First-principles data

MACE-MPA-0 (machine-learned potential) gives AlBAs2 (R3m) (-0.8% biaxial strain in the (0001) plane) a V/N of 18.7 A^3/atom.
HSE06 gives lead cadmium tungsten oxide (Pb2CdWO6) (R3) a V/N of 14.3 A^3/atom.
r²SCAN gives CsKCd3O4 (Cm) a net spin moment of 0.00 μ_B/atom.
PBEsol predicts that wurtzite boron monophosphide (+1% biaxial strain in the (0001) plane) has a lattice parameter a of 3.211 Å, a c-axis lattice parameter of 5.269 Å, a D_calc of 2.949 g/cm³, a nearest-neighbor distance averaged over all atoms of 1.967 Å, a d_min(B–first shell) of 1.967 Å and a first-shell B bond distance (max.) of 1.976 Å. As measured, unstrained BP (cubic, F-43m) has a density of 2.97 g/cm³ (theoretical density).
PBE gives Pt(111) at +2% strain, 140 °C, 100 Pa (remark: counted from water less hydrogen) an energy of oxygen in the adsorbed state of 1.04 eV.
r²SCAN gives La2RhSn4 (P-1) a D_calc of 7.53 g/cm³, a cohesive energy (E_coh) of 4.55 eV per atom and a DOS at EF of 0.48 per eV per atom.
r²SCAN gives CaFeO3 (Pnma) a bulk modulus B0 of 178 GPa.
PBE predicts that rhombohedral potassium iodate has a V/N of 19.1 A^3/atom. In the lab, KIO3 (P1) shows a volume of 17.76 Å³/atom (diffraction).
r²SCAN predicts that CaAlSi (I41md) has a hyperbolic bandwidth of 0.00 eV, a CIELAB chroma of 4, a L* value of 69, an a* value of 4, a CIE 1976 colour parameter b* of -1 and a smallest principal plasma frequency ħω_p of 3.60 eV.
r²SCAN gives the Mg-Ga compound Mg5Ga3 (P63/mcm) a D_calc of 3.44 g/cm³, a formation energy with respect to competing phases of 30 meV per atom, a cohesive energy (E_coh) of 2.26 eV per atom and a DOS at EF of 0.42 per eV per atom.
r2SCAN+rVV10 gives rubidium cadmium arsenide (RbCdAs) (P63/mmc) a net spin moment of 0.00 μ_B/atom.
r2SCAN, for the best-conducting or the mean polarisation gives Heusler ScAu2In (remark: above a zero of ε1 at 3.78 eV that is too damped to count) a lowest plasmon energy for the most conductive or the average polarisation of 11.87 eV.